Calculated properties

Formula; Space group; System; Functional; Remark; Result; measured
C₂H₉N₄Te₄P; Cc, monoclinic; P = 2.5 GPa; r²SCAN+D3(BJ); without LO-TO splitting; highest-frequency Γ mode without LO–TO splitting 3536 cm-1; -
Al₄CuCo₃; P4/mmm, tetragonal; -; AM05; -; calculated band-gap energy 0.00 eV; -
C₅H₁₁CuNO₇S; P2₁, monoclinic; -; r²SCAN+rVV10; -; "K/G 3.04; longitudinal acoustic velocity 3.97 km s⁻¹; transverse wave speed c_T 1.90 km s⁻¹; average speed of sound 2.13 km s⁻¹; characteristic Debye temperature Θ 306 K; minimum lattice thermal conductivity 1.0 W m-1 K-1"; -
MgHg4S5; P3m1; -3% uniaxial strain along [1-100]; hybrid DFT (HSE06); -; calculated lowest direct bandgap 0.680 eV; -
PdPtLa₂P₂; Amm2, orthorhombic; -; DFT (r2SCAN); -; "a 8.136 Å; lattice constant b 4.246 Å; c-axis lattice parameter 7.346 Å; calculated density 8.392 g/cc; ⟨d_NN⟩ 2.692 Å; average distance from P to its 3 nearest neighbors 2.450 Å"; -
Ga₆Zn₆Mg; P6/mmm, hexagonal; -; DFT (r2SCAN); -; "⟨q_Bader⟩(Mg) 1.53 e; ⟨q_Bader⟩(Zn) -0.03 e; ⟨q_Bader⟩(Ga) -0.23 e"; -
Mg4Ag2Au; R-3m; -; DFT (r2SCAN); -; "interband contribution to ε_2 at 3 eV 5.5; interband contribution to ε_2 at 5 eV 2.5"; -
Cu₃AgNa₄F₁₂; Im3̄, cubic; -; r²SCAN+U; -; "local magnetic moment on Ag -0.04 μB; local magnetic moment on Cu 0.61 μB"; -
PtF₄ (010)/monoclinic Ga₂O₃ (100); -; -; r²SCAN+rVV10 with HSE06 band edges; -; "valence-band edge of the film above that of the substrate -1.32 eV; conduction-band edge of the film above that of the substrate -2.18 eV"; -
HgRaFrSb; F4̄3m, cubic; (111) surface plane; DFT (r2SCAN); -; surface energy per unit area 0.24 J/m2; -
Ga₃FeSr; Pm3̄m, cubic; -; DFT (r2SCAN); metallic, and in good metals electrons carry most of the heat; "K/G 1.88; longitudinal acoustic velocity 4.42 km s⁻¹; transverse wave speed c_T 2.47 km s⁻¹; average speed of sound 2.75 km s⁻¹; characteristic Debye temperature Θ 301 K; minimum lattice thermal conductivity 0.70 W m-1 K-1"; -
La₄PSe₃; I4/mmm, tetragonal; -; PET-MAD-S 1.6 (machine-learned potential); -; "single-crystal elastic constant C44 19.92 GPa; VRH Poisson's ratio 0.278; isotropic aggregate V_P 4.410 km s⁻¹; transverse wave speed c_T in a polycrystalline solid 2.445 km s⁻¹; Debye temperature derived from elastic moduli 266.5 K"; -
AlZn₃Zr₂; Pmm2, orthorhombic; -; SevenNet-0 (machine-learned potential); -; lowest zone-centre optic mode frequency (negative when imaginary) 75.84 cm-1; -
rock-salt NbN (100)/AlO₂H (100) interface, coincidence cell 2; -; -; r²SCAN+rVV10; this method failed a lab check: work of separation; work of separation per unit area 0.815 J/m2; -
Sr₅Ge₂P₆; Pbam, orthorhombic; -; hybrid DFT (HSE06); -; "calculated min. direct gap 0.67 eV; calculated E_gap with SO coupling 0.65 eV"; -
Ba₂SeO₅; I4mm, tetragonal; -; r²SCAN+rVV10; -; bulk modulus 62 GPa; -
Zn₂Au₂Ba₃; Immm, orthorhombic; -; DFT (r2SCAN); -; volume 31.6 Å³ per atom; -
Sn₄PdNiCa₂; Amm2, orthorhombic; -; DFT (r2SCAN); metallic, and in good metals electrons carry most of the heat; "K/G 2.24; longitudinal acoustic velocity 3.94 km s⁻¹; transverse wave speed c_T 2.09 km s⁻¹; average speed of sound 2.33 km s⁻¹; characteristic Debye temperature Θ 246 K; minimum lattice thermal conductivity 0.57 W m-1 K-1"; -
TaAgK₂S₄; Fddd, orthorhombic; -; r²SCAN+rVV10; -; volume 27.0 Å³ per atom; volume 27.69 Å³/atom (diffraction)
KTaP₄O₁₃; P2₁2₁2₁, orthorhombic; native K interstitial; r²SCAN with HSE06 band edges; further charges may be stable; full width at half maximum of the emission band at 300 K for hole capture at charge 0 0.80 eV; -
Co₂Fe; P3̄m1, trigonal; Ru atom occupying a Fe lattice site, 1 out of 12; r²SCAN+rVV10; doubtful: it includes the strain energy of another functional's geometry; energy of substitution 0.80 eV; -
RhZrP; P2₁/m, monoclinic; -; DFT (r2SCAN); -; "plasma frequency 2.19 eV; rms band velocity at the Fermi level 3.10 ×10⁵ m/s; resistivity–mean free path product (ρλ) 34.1 ×10⁻¹⁶ Ω m²; minimum plasma frequency 1.51 eV; largest intraband plasma frequency 2.99 eV; best-axis ρλ 20.2 ×10⁻¹⁶ Ω m²"; -
ZnCuTi₄; P4/mmm, tetragonal; (110) surface plane, 6.2 Å thick layer; optPBE-vdW; -; electron work function 4.19 eV; -
SrCoIrB2; I-4m2; -; DFT (r2SCAN); -; "orbital-resolved DOS at E_F for Sr 4d (eV⁻¹ per Sr atom) 0.16; orbital-resolved DOS at E_F for Co 3d (eV⁻¹ per Co atom) 0.32; orbital-resolved DOS at E_F for Ir 5d (eV⁻¹ per Ir atom) 0.11; orbital-resolved DOS at E_F for B 2p (eV⁻¹ per B atom) 0.11"; -
Cs2CdI2Cl2; I4/mmm; -; r²SCAN+rVV10; -; "valence-band hole effective mass within the ab plane 2.7 m_e; m_h* along c 4.4 m_e"; -
amorphous Si₀.₇P₀.₃O₂.₁₅; -; -; r²SCAN+rVV10; a learned potential made the glass; "mass density (ρ) 2.387 g/cc; modulus of elasticity in tension 65.573 GPa; cation coordination number (mean) 4.051; avg. bond length 1.601 Å; ΔE_form -2.720 eV/atom"; -
Sc₄SbTe₄; C2/m, monoclinic; -; r²SCAN+rVV10; -; "free-carrier plasma energy without interband screening 2.76 eV; minimum unscreened plasma energy over polarizations 2.37 eV; lowest volume plasmon energy E_p 16.33 eV; opaque-surface solar absorptance α_sol 64 %; fraction of daylight transmitted by a 10-nm-thick film 38 %; hyperbolic bandwidth 0.00 eV"; -
RuYGe; I4/mmm, tetragonal; -; DFT (r2SCAN); -; "second-order elastic constant C11 194 GPa; second-order elastic constant C12 37.0 GPa; second-order elastic constant C13 57.5 GPa; second-order elastic constant C33 152 GPa; second-order elastic constant C44 44.5 GPa; second-order elastic constant C66 106 GPa"; -
In₆ScY₅; Immm, orthorhombic; (001) surface plane, top layer Y, then YIn₂; DFT (r2SCAN); -; surface energy per unit area 0.92 J/m2; -
AlZn₂CuS₄; I4̄2m, tetragonal; -; DFT (r2SCAN); -; max. polar LO freq. 468 cm-1; -
high-temperature BaGeO₃; -; -; DFT (r2SCAN); -; ΔE_f -2.49 eV/atom; -
gamma-Y₂Si₂O₇; -; -; DFT (r2SCAN); -; "second-order elastic constant C11 189 GPa; second-order elastic constant C12 114 GPa; second-order elastic constant C13 104 GPa; second-order elastic constant C22 268 GPa; second-order elastic constant C23 94.4 GPa; second-order elastic constant C33 218 GPa"; -